Computed values

cesium thiocyanate (No. 62)
functional: SCAN
longitudinal velocity of sound: 2.65 km/s
shear wave velocity: 1.30 km/s
Debye temperature θD: 142 K
experimental value: Debye temperature 132 K (from elastic constants, from room-temperature ultrasonic elastic constants)

chalcopyrite copper gallium diselenide
functional: vdW-DF2
longitudinal velocity of sound: 4.00 km/s
shear wave velocity: 2.19 km/s
Debye temperature θD: 246 K
experimental value: Debye temperature 275 K (chalcopyrite)

C16 Zr2Ni (I4/mcm)
functional: optB88-vdW
longitudinal velocity of sound: 4.52 km/s
shear wave velocity: 1.62 km/s
Debye temperature θD: 204 K
experimental value: longitudinal speed of sound 4.3 km/s (tetragonal CuAl2-type, 300 K, ultrasonic sound velocity), transverse speed of sound 1.801 km/s (tetragonal CuAl2-type, 300 K, ultrasonic sound velocity), Debye temperature 240 K (polycrystal, calorimetric, relaxation calorimetry)

cesium tetrachlorocuprate (No. 62)
functional: optB88-vdW
longitudinal velocity of sound: 2.59 km/s
shear wave velocity: 1.24 km/s
Debye temperature θD: 128 K

fluorite cadmium fluoride
functional: revTPSS
longitudinal velocity of sound: 4.81 km/s
shear wave velocity: 2.26 km/s
Debye temperature θD: 314 K
experimental value: longitudinal speed of sound 4.838 km/s (fluorite, 295 K, Hill average of single-crystal constants, ultrasonic pulse), transverse speed of sound 2.274 km/s (fluorite, 295 K, Hill average of single-crystal constants, ultrasonic pulse), Debye temperature 337 K (fluorite, from elastic constants)

In3Yb (No. 221)
functional: RPBE
longitudinal velocity of sound: 2.85 km/s
shear wave velocity: 1.66 km/s
Debye temperature θD: 183 K

Al3Pd2Sm (No. 191)
functional: MS2
longitudinal velocity of sound: 5.49 km/s
shear wave velocity: 3.07 km/s
Debye temperature θD: 391 K

non-crystalline Si23.5Ca5.2Zn4.5B4.1O62.8
functional: r2SCAN+rVV10
remark: a learned potential made the glass
longitudinal sound velocity vl: 5.14 km/s
shear wave velocity: 2.98 km/s

non-crystalline Si–B–O–N (26.9 at.% Si, 11.5 at.% B, 42.5 at.% O and 19.1 at.% N)
functional: r2SCAN+rVV10
remark: a learned potential made the glass
longitudinal sound velocity vl: 6.70 km/s
shear wave velocity: 3.88 km/s

fluorite-type cobalt disilicide
functional: LDA
longitudinal velocity of sound: 7.72 km/s
shear wave velocity: 3.90 km/s
Debye temperature θD: 561 K
experimental value: Debye temperature 510 K